Values from experiment

- SrFe12O19 (M-type, P63/mmc, Z = 2): unit cell volume (measured) 691.5 Å³
- FeCuS2 (I-42d, Z = 4, diffraction): unit cell volume (measured) 291.6 Å³